Computed values

CdZn2S3 (space group P3m1)
functional: r²SCAN+D3(BJ)
computed energy band gap: 2.01 eV

Ba3HfTi2O9 (space group Pmm2)
functional: PBE0
computed energy band gap: 4.34 eV

BPO4 (space group Cc)
functional: GGA-PBE
computed energy band gap: 6.98 eV

YTaReZn (space group F-43m)
functional: r²SCAN
computed energy band gap: 0.00 eV

AlN, 10 GPa
functional: r²SCAN
computed energy band gap: 5.06 eV
experiment: AlN (adamantine, P63mc) at ambient pressure: band gap 6.2 eV (300 K)

CaRu2P2 (space group I4/mmm)
functional: r²SCAN
computed energy band gap: 0.00 eV

In2B2N3P (space group Pmm2)
functional: GGA-PBE
computed energy band gap: 0.00 eV

zincblende ZnS (space group F-43m), 2.5 GPa
functional: revPBE+D3(BJ)
computed energy band gap: 2.42 eV
experiment: ZnS (sphalerite, F-43m) at ambient pressure: band gap 3.54 eV (298 K)

ZnO, ε_biax = +1.6% in the (0001) plane
functional: WC
computed energy band gap: 0.93 eV
experiment: unstrained ZnO (P63mc): band gap 3.4 eV (298 K)

LiMnSb (space group P4/nmm)
functional: r²SCAN+rVV10
computed energy band gap: 0.57 eV

rhombohedral InSe
functional: an optimally tuned hybrid with spin-orbit coupling
computed energy band gap: 1.36 eV
experiment: band gap 1.25 eV (γ, single crystal, 298 K, PL peak energy, exfoliated multilayer flake about 20 nm thick, photoluminescence)

ZnVO3 (space group Cmcm)
functional: HSE
computed energy band gap: 3.88 eV

AgTa(BO3)2 (space group R-3)
functional: HSE
computed energy band gap: 4.43 eV

Y2ZrO5 (space group P21/m)
functional: r²SCAN
computed energy band gap: 4.74 eV

half-Heusler HfNiSn (space group F-43m)
functional: PBE0
computed energy band gap: 1.20 eV
experiment: band gap 0.49 eV (roughly, above 200 K, from the activation of conduction, on a single crystal)

Hf3TiO8 (space group I-42m)
functional: HSEsol
computed energy band gap: 5.01 eV

Ca2PdPt (space group Fm-3m)
functional: GGA-PBE
computed energy band gap: 0.00 eV

Zn3Sn3As2P4 (space group Cm)
functional: HSE
computed energy band gap: 0.22 eV

Na3LuF6 (space group Cm)
functional: r²SCAN+rVV10
computed energy band gap: 6.60 eV

TiIrGa (space group P-62m)
functional: r²SCAN
computed energy band gap: 0.00 eV

BiGaSe2Te (space group R3m)
functional: r²SCAN+D3(BJ)-ATM
remark: doubtful: so small a gap may close between the k-points
computed energy band gap: 0.02 eV

Mg2Si (space group Fm-3m), -2.4% biaxial strain in the (001) plane
functional: GGA-PBEsol
computed energy band gap: 0.00 eV
experiment: unstrained Mg2Si (antifluorite, Fm-3m): band gap 0.77 eV (0 K, indirect)

NaAlTe2 (space group I4/mcm)
functional: DD-RSH-CAM with spin-orbit coupling
computed energy band gap: 2.22 eV

MnPtAu2 (space group I4/mmm)
functional: GGA-PBE
computed energy band gap: 0.00 eV